[r2SCAN with HSE06 band edges] cadmium sulfide (000-1) with a HfZn2 overlayer (remark: this method failed its lab check): barrier height ΦBn = 0.44 eV, barrier height ΦBp = 1.72 eV
[r²SCAN] Ba3As2Sb (P-62m), -1.2% biaxial strain in the (10-10) plane: average volume per atom = 38.4 Å³/atom
[HSE06] Zr2O3S (Pca2_1): calculated E_gap = 2.80 eV
[GW (G₀W₀@r2SCAN)] beryllium zinc telluride BeZnTe2 (Pmn2_1): calculated direct gap Eg,dir = 2.850 eV
[r2SCAN+rVV10] amorphous aluminum strontium oxide (Al0.72Sr0.28O1.36) (remark: a learned potential made the glass): harmonic specific heat at 100 K = 0.236 kJ/(kg K), harmonic specific heat at 150 K = 0.363 kJ/(kg K), harmonic specific heat at 200 K = 0.469 kJ/(kg K), harmonic specific heat at 250 K = 0.554 kJ/(kg K), harmonic specific heat at 300 K = 0.620 kJ/(kg K), harmonic specific heat at 400 K = 0.711 kJ/(kg K)
[r2SCAN+rVV10] calcium arsenide Ca5As4 (Cmce): rms atomic displacement of calcium per Cartesian direction at 298 K = 0.101 angstrom, rms atomic displacement of arsenic per Cartesian direction at 298 K = 0.096 angstrom
[SevenNet-l3i5 (machine-learned potential)] RuRhNiAl3 (P4mm): lowest zone-center optical phonon frequency (negative if imaginary) = 90.15 cm⁻¹
[HSE06] AcWN3 (P41): calculated min. direct gap = 2.31 eV, calculated band gap with SOC = 1.51 eV, theoretical density = 11.21 g/cm³, E_hull (compound itself excluded from the hull) = -49 meV atom⁻¹
[r2SCAN+rVV10] a-Te-As-Ge (36 at.% As and 27 at.% Ge, balance Te) (remark: a learned potential made the glass): harmonic specific heat at 500 K = 0.262 kJ/(kg K), harmonic specific heat at 600 K = 0.263 kJ/(kg K)
[r²SCAN] Mn-Ru-Pt-Zn compound MnRuPtZn (F-43m): electron occupation of the 3d subshell per manganese atom = 5.5, barycentre of the filled part of the Mn 3d band referenced to the Fermi energy = -2.86 eV, electron occupation of the 4d subshell per ruthenium atom = 7.7, barycentre of the filled part of the Ru 4d band referenced to the Fermi energy = -2.14 eV, electron occupation of the 5d subshell per platinum atom = 9.1, barycentre of the filled part of the Pt 5d band referenced to the Fermi energy = -3.80 eV
[PET-OMAD-S (machine-learned potential)] Pt-Cd compound Pt4Cd (R-3m): lowest zone-center optical phonon frequency (negative if imaginary) = 37.81 cm⁻¹
[r2SCAN+rVV10] Ge3Br5F (Cm): energy above the convex hull = 72 meV atom⁻¹, atomization energy per atom = 3.04 eV atom⁻¹, theoretical density = 3.85 g/cm³
[HSE06] magnesium cadmium oxide MgCdO2 (I-42d): calculated E_gap = 2.65 eV
[HSE06 with spin–orbit coupling] orthorhombic AgInS2: Seebeck coefficient S of the undoped material at 900 K = -705 μV/K
[r2SCAN+rVV10] C8H4N2 (P2_1/c): average volume per atom = 10.8 Å³/atom [expt.: volume 11.77 Å³/atom (293 K, diffraction)]
[diffusion Monte Carlo on cohesion (with LDA's fixed nodes, against r2SCAN)] LiF (P63/mmc): ΔE_coh (DMC − DFT) = 0.09 eV atom⁻¹
[r²SCAN] SrLaSi4N7 (P63mc): mean Sr Bader volume = 18.2 Å³, mean La Bader volume = 17.3 Å³, mean Si Bader volume = 3.6 Å³, mean N Bader volume = 16.4 Å³
[HSE06] copper iron scandium oxide Cu5FeSc6O13 (P-6m2): calculated E_gap = 2.10 eV
[r²SCAN] Rh-Ir compound Rh2Ir3 (I4/mmm): absorptive part of the interband relative permittivity at 3 eV = 16, absorptive part of the interband relative permittivity at 5 eV = 4.1
[GLLB-SC] chrysoberyl (BeAl2O4), with r2SCAN cell and atomic positions: calculated min. direct gap = 10.02 eV [expt.: band gap 9.0 eV (approximate value)]
[r²SCAN] Sc5AlSb2 (I4/mcm): Al local moment = -0.04 μB, Sb local moment = -0.05 μB
[r²SCAN] Sc4AlSnN (Cmcm), 119Sn Mössbauer spectrum: Sn Mössbauer shift δ (w.r.t. CaSnO3 or SnO2) = 1.77 mm/s, tin quadrupole splitting Δ = 0.33 mm/s, EFG Vzz (Sn) = -3.94 ×10²¹ V/m², quadrupole asymmetry parameter for tin = 0.08
[r²SCAN] strontium cobalt antimonide SrCo2Sb2 (I4/mmm): formation enthalpy = -0.35 eV atom⁻¹
[r²SCAN] Cs2KBO3 (C2): EFG Vzz (K) = 4.76 ×10²¹ V/m², quadrupole asymmetry parameter for potassium = 0.66, K quadrupolar coupling magnitude = 6.94 MHz, maximum potassium nuclear quadrupole resonance (NQR) frequency = 3.71 MHz, EFG Vzz (B) = 2.56 ×10²¹ V/m², quadrupole asymmetry parameter for boron = 0.04
[r2SCAN with spin–orbit coupling] Cu2CdO4 (I41/a), electrons (remark: The undoped crystal's own electrons and holes change the coefficient by 10 μV/K or more up to 10¹⁹ per cm³ at 600 K and up to 10²⁰ at 900 K, and the second set's often at heavier doping and lower temperature too. Those values hang on the gap, and on giving electrons and holes the same relaxation time. r2SCAN usually makes a gap too narrow. HSE06 gives these bands a gap of 1.76 eV): thermoelectric power (TEP) at 300 K with doping of 1e+18 per cubic centimetre = -628 μV/K, thermoelectric power (TEP) at 300 K with doping of 1e+19 per cubic centimetre = -430 μV/K, thermoelectric power (TEP) at 300 K with doping of 1e+20 per cubic centimetre = -233 μV/K, thermoelectric power (TEP) at 300 K with doping of 1e+21 per cubic centimetre = -66 μV/K
[r2SCAN+U] magnesium vanadium oxide Mg2V3O8 (C2/m): linear pressure coefficient of Eg = -15.4 meV/GPa, calculated V(dE_g/dV) = 2.23 eV, calculated derivative of the smallest direct gap with respect to ln V = 1.84 eV, normalized volume derivative of the magnetic moment, (V/M)(dM/dV) = 0.83, hydrostatic bulk modulus = 145 GPa
[r²SCAN] B11 TiAg, strained +2.4% in shear between [100] and [001]: lowest zone-center optical phonon frequency (negative if imaginary) = 90.17 cm⁻¹
[r²SCAN] cotunnite-type CaH2 (Pnma): electron occupation of the 1s subshell per hydrogen atom = 1.6, barycentre of the filled part of the H 1s band referenced to the valence band edge Ev = -1.62 eV
[optB88-vdW] rhombohedral graphite (C) (R-3m), +3.38% shear strain between [1-100] and [11-20]: lowest zone-center optical phonon frequency (negative if imaginary) = 842.5 cm⁻¹
[r2SCAN+U+rVV10] copper chromium fluoride CuCrF8 (Cmcm): K0 = 19 GPa
[DD-RSH-CAM] InAl7N8 (Cm), N vacancy, site 4b at 0.03 0.27 0.19 (remark: further charges may be stable): (0/−) acceptor level above the valence band = 4.90 eV, (0/−) acceptor level below the conduction band = 0.38 eV
[r2SCAN+rVV10] Pbcn CaNb2O6(110) on P4/nmm CaHBr(001): W_sep = 0.369 J/m2, shortest interatomic distance across the interface = 2.56 angstrom, interfacial dipole = -0.0574 eV